First-principles data

Task: estimate the optB88-vdW result for monoclinic C3HClTe3 in P2_1/c.
Answer: computed band-gap energy 0.94 eV

Q: What does PET-OMAD-S (machine-learned potential) give for orthorhombic Ta2MoSi6 in C222 (remark: without LO-TO splitting)?
A: The highest optical phonon frequency at Γ is 411 1/cm.

Task: estimate the r2SCAN result for the (10-10) surface of CaPd2Al3 in P6/mmm (ending in 2 Al over Pd).
Answer: work function φ 4.47 eV

Task: estimate the HSE06+SOC result for RbSb2 in C2/m.
Answer: ratio of electrical conductivity to relaxation time along the highest-conductivity axis at 600 K without doping 0.0021 ×10¹⁸ per Ω m s, ratio of electrical conductivity to relaxation time along the highest-conductivity axis at 900 K without doping 0.061 ×10¹⁸ per Ω m s, undoped electrical conductivity over relaxation time along the second principal axis at 600 K 0.0017 ×10¹⁸ per Ω m s, undoped electrical conductivity over relaxation time along the second principal axis at 900 K 0.047 ×10¹⁸ per Ω m s, σ/τ (no doping, third principal direction, T = 600 K) 0.00084 ×10¹⁸ per Ω m s and σ/τ (no doping, third principal direction, T = 900 K) 0.024 ×10¹⁸ per Ω m s

Q: What does HSE06+SOC give for the junction between In0.5625Al0.4375Sb and In0.75Al0.25Sb, coherently strained to (110)-oriented InSb?
A: The E_c(In0.75Al0.25Sb) - E_c(In0.5625Al0.4375Sb) is -0.110 eV, the E_v(In0.5625Al0.4375Sb) - E_v(In0.75Al0.25Sb) is -0.040 eV, the computed E_g(In0.5625Al0.4375Sb) is 0.476 eV and the computed E_g(In0.75Al0.25Sb) is 0.326 eV.

Task: estimate the r2SCAN+SOC result for conduction-band electrons in tetragonal Sn3O4 in P4_2/mbc.
Answer: Seebeck coefficient (1e+18 cm⁻³ doping, 600 K) -447 μV/K, Seebeck coefficient (1e+19 cm⁻³ doping, 600 K) -254 μV/K, Seebeck coefficient (1e+20 cm⁻³ doping, 600 K) -98 μV/K and Seebeck coefficient (1e+21 cm⁻³ doping, 600 K) -67 μV/K

Task: estimate the GFN1-xTB (tight binding) result for tetragonal B5N4P in I-4.
Answer: lowest ω_opt(Γ) (< 0 if imaginary) 477.2 1/cm

Q: What does r2SCAN+U give for trigonal LuCu2ScO4 in P-3m1?
A: The E_form is -2.65 eV per atom.

Q: What does r2SCAN give for rhombohedral Ti3NbFe8 in R3m?
A: The mean Bader basin volume V_Bader of Ti is 10.8 Å³, the mean Bader basin volume V_Bader of Nb is 15.5 Å³ and the mean Bader basin volume V_Bader of Fe is 14.0 Å³.

Q: What does r2SCAN give for tetragonal Zr2Pt2Zn in P4/mbm?
A: The ρλ along the worst axis is 18.2 ×10⁻¹⁶ Ω m².

Task: estimate the r2SCAN with HSE06 band edges result for a substitutional Sn impurity at the In site (Sn_In) in tetragonal Cu2InBSe4 in I-4.
Answer: ZPL for capture of a valence-band hole (initial charge state 0) 1.14 eV, Franck–Condon shift for hole capture at charge 0 0.28 eV, mean energy of the phonons coupled to hole capture by a centre of charge 0 25 meV, lower limit of the Huang-Rhys parameter for hole capture at q = 0 11.2, classical hole capture barrier (q = 0) 0.66 eV and PL peak position for radiative hole capture by the 0 charge state 0.86 eV

Q: What does MACE-MPA-0 (machine-learned potential) give for monoclinic ZnCdHg3S2Te3 in Pm (under biaxial strain of -1% in the (001) plane)?
A: The cell volume per atom is 30.9 Å³/atom.

Task: estimate the HSE06 result for tetragonal Ta8Rh2GaSn in P422.
Answer: density of electronic states g(E) within roughly 0.4 eV on either side of the Fermi level 0.687 states/eV per atom

Q: What does HSE06 give for KTlO in C2/m?
A: The high-frequency dielectric constant is 4.48, the refr. index is 2.12, the birefringence magnitude is 0.256, the below-bandgap Fresnel reflectance is 0.128 and the electronic polarizability α_e is 9.02 Å³ per formula unit.

Q: What does r2SCAN give for Y4BiTe3 in Pm-3m?
A: The E_form is -1.44 eV per atom.

Task: estimate the r2SCAN+U result for monoclinic Li2V2(PO4)3.
Answer: effective hole mass parallel to b 7.0 mₑ and m_h at 5° to [001] 31 mₑ

Q: What does r2SCAN+SOC give for In2VF4 in I4/mmm?
A: The V orbital magnetic moment (spin quantization axis along c) is -0.024 Bohr magnetons and the V orbital moment for magnetization along [1 −1 0] is -0.024 Bohr magnetons.

Q: What does r2SCAN give for orthorhombic SrAg2GeO4 in I222 (remark: elastically unstable)?
A: The second-order elastic constant C11 is 163 GPa, the second-order elastic constant C12 is 67.9 GPa, the second-order elastic constant C13 is 65.2 GPa, the second-order elastic constant C22 is 124 GPa, the second-order elastic constant C23 is 55.6 GPa and the second-order elastic constant C33 is 120 GPa.

Task: estimate the r2SCAN+rVV10 result for cubic MgHfPd2 in Fm-3m.
Answer: computed band-gap energy 0.00 eV

When ZnS (F-43m) is measured, the shear modulus is 33 GPa (cubic, polycrystal, 293 K), the Young's modulus is 74.5 GPa (Cleartran grade), the Poisson's ratio is 0.32 (295 K, Voigt-Reuss-Hill average of measured elastic constants), the C11 is 107 GPa (cubic) and the C12 is 64.8 GPa (cubic (-43m), single crystal).
Q: What does vdW-DF2 give for zinc-blende ZnS in F-43m?
A: The isotropic shear modulus is 30.1 GPa, the effective isotropic Young modulus Y is 77.2 GPa, the Poisson's ratio of a randomly oriented polycrystal is 0.281, the C11 is 83.8 GPa, the C12 is 46.3 GPa and the C13 is 46.3 GPa.

Q: What does r2SCAN+SOC give for cubic WO3 in Im-3 (remark: The undoped crystal's own electrons and holes change the coefficient by 10 μV/K or more up to 10¹⁹ per cm³ at 900 K, and the second set's often at heavier doping and lower temperature too. Those values, of which some even have their sign reversed, hang on the gap, and on giving electrons and holes the same relaxation time. r2SCAN usually makes a gap too narrow. HSE06 gives these bands a gap of 1.89 eV)?
A: The S (undoped, 600 K) is -805 μV/K and the S (undoped, 900 K) is -565 μV/K.

Task: estimate the r2SCAN result for Heusler ErCu2In.
Answer: mean Bader basin volume V_Bader of Er 15.2 Å³, mean Bader basin volume V_Bader of Cu 16.8 Å³ and mean Bader basin volume V_Bader of In 20.9 Å³

Q: What does r2SCAN give for tetragonal MgPt5As(100) in P4/mmm (terminated by a half-occupied layer of MgPt2, with Pt3As beneath)?
A: The work function φ is 4.80 eV.

Q: What does r2SCAN+rVV10 give for Ba2N in R-3m?
A: The hull distance is 0.0 meV/atom, the cohesive energy (E_coh) is 3.72 eV per atom and the density is 4.61 g/cm^3.